First-principles data

Within HSE06+D3, Cl$_{2}$FLa in R3m, #160 (at 8 gigapascals) (remark: doubtful: two programs disagree under rev-vdW-DF2) is found to have a calculated band-gap energy of 5.3 eV.
Zn<sub>2</sub>GeSiAs<sub>4</sub> in I-4 was studied in HSE06, where its calculated band-gap energy equals 1.4 eV.
Within HSE06, the potassium silver fluoride K$_{2}$AgF$_{5}$ in C2/c, #15 is found to have a calculated band-gap energy of 2.3 eV.
Within HSE06, C$_{7}$H$_{10}$FN$_{3}$O$_{3}$S in P$\bar{1}$, #2 is found to have a calculated band-gap energy of 4.8 eV.
Within ωB97X, the strontium tantalum oxide SrTa$_{4}$O$_{11}$ in P6$_{3}$22, #182 (at 16 gigapascals) is found to have a calculated band-gap energy of 10.6 eV.
Within r2SCAN, the tungsten aluminum germanide WAlGe in P3$_{2}$12, #153 is found to have a calculated band-gap energy of 0.0 eV.
Within PBEsol, RuN2 in Pnnm (+4.5% uniaxial strain along [001], other dimensions held) is found to have a calculated band-gap energy of 0.0 eV.
the strontium tin oxide SrSnO$_{3}$ in C2/m, #12 was studied in BLYP, where its calculated band-gap energy equals 2.5 eV. Experiment gives SrSnO3 (Pnma) a band gap of 3.9 eV (powder, 295 K, UV-Vis-NIR reflectance).
2H-Se$_{2}$W was studied in HSE06, where its calculated band-gap energy equals 1.5 eV. In experiments on it, the band gap is 1.2 eV (indirect).
AlGa$_{5}$N$_{3}$P$_{3}$ in P3m1, #156 was studied in HSE12s, where its calculated band-gap energy equals 0.0 eV.
Within DD-r²SCANH, the dysprosium nickel antimonide DyNiSb in F$\bar{4}$3m, #216 (with r2SCAN cell and atomic positions) (remark: 4f levels left out) is found to have a calculated band-gap energy of 0.6 eV. In the lab, it shows a band gap of 0.13 eV (quoted experiment).
Within HSE06, Na$_{3}$B$_{5}$O$_{9}$·H$_{2}$O in Pca2$_{1}$, #29 is found to have a calculated band-gap energy of 6.5 eV.
the cesium rubidium bismuth oxide CsRb$_{3}$Bi$_{2}$O$_{5}$ in Cm, #8 was studied in HSE06, where its calculated band-gap energy equals 4.0 eV.
Within HSE06, the (010) surface of Fe2Pd6Cu in Fmmm (10.9 Å film) is found to have a calculated band-gap energy of 0.0 eV.
AsGaInSb in P3m1, #156 was studied in r2SCAN, where its calculated band-gap energy equals 0.0 eV.
Within MVS, Br$_{3}$IPt$_{2}$ in P1, #1 (-2% equibiaxial strain in (001)) is found to have a calculated band-gap energy of 1.9 eV.
RhZn in C2/m was studied in r2SCAN, where its calculated band-gap energy equals 0.0 eV.
IrSeTe$_{2}$Y$_{4}$ in P2/m, #10 was studied in r²SCAN+rVV10, where its calculated band-gap energy equals 0.0 eV.
the barium plutonium technetium oxide Ba$_{2}$PuTcO$_{6}$ in Fm$\bar{3}$m, #225 was studied in r²SCAN+U, where its calculated band-gap energy equals 1.0 eV.
intermetallic Sr$_{2}$Ni$_{6}$Sn in C2/m, #12 (+1% strain along [100], no Poisson relaxation) was studied in HSE03, where its calculated band-gap energy equals 0.0 eV.
Within HSE06, Rb2TeO3 in C2/m is found to have a calculated band-gap energy of 4.8 eV.
the lithium cerium fluoride LiCeF$_{5}$ in I4$_{1}$/a, #88 was studied in HSE06, where its calculated band-gap energy equals 4.5 eV.
Within mBJ, InBiO4 in Cmcm is found to have a calculated band-gap energy of 1.8 eV.
Within HSE06, C$_{16}$H$_{15}$BrCl$_{3}$NO$_{2}$ in P$\bar{1}$, #2 is found to have a calculated band-gap energy of 2.9 eV.
Within HSE06, Sr3CaF8 in I4/mmm is found to have a calculated band-gap energy of 9.0 eV.
the cesium zinc thallium fluoride CsZnTlF$_{4}$ in I4mm, #107 was studied in LDA, where its calculated band-gap energy equals 4.0 eV.
Within HSE06, Al$_{2}$S$_{14}$SiY$_{6}$ in P3, #143 is found to have a calculated band-gap energy of 3.4 eV.
Within HSE06, Bi$_{3}$OTe$_{3}$ in P6$_{3}$/m, #176 is found to have a calculated band-gap energy of 0.0 eV.
the cadmium yttrium scandium nitride CdY$_{2}$ScN in P4/mmm, #123 was studied in HSE06, where its calculated band-gap energy equals 0.0 eV.
C$_{18}$H$_{14}$BrNO in P2$_{1}$, #4 was studied in HSE06, where its calculated band-gap energy equals 2.5 eV.
Cl$_{2}$F$_{6}$OsRb in Pmmn, #59 was studied in r²SCAN+rVV10, where its calculated band-gap energy equals 2.0 eV.
SrCu4In in F-43m (on the lattice of CaCu4In) was studied in MS-PBEl, where its calculated band-gap energy equals 0.0 eV.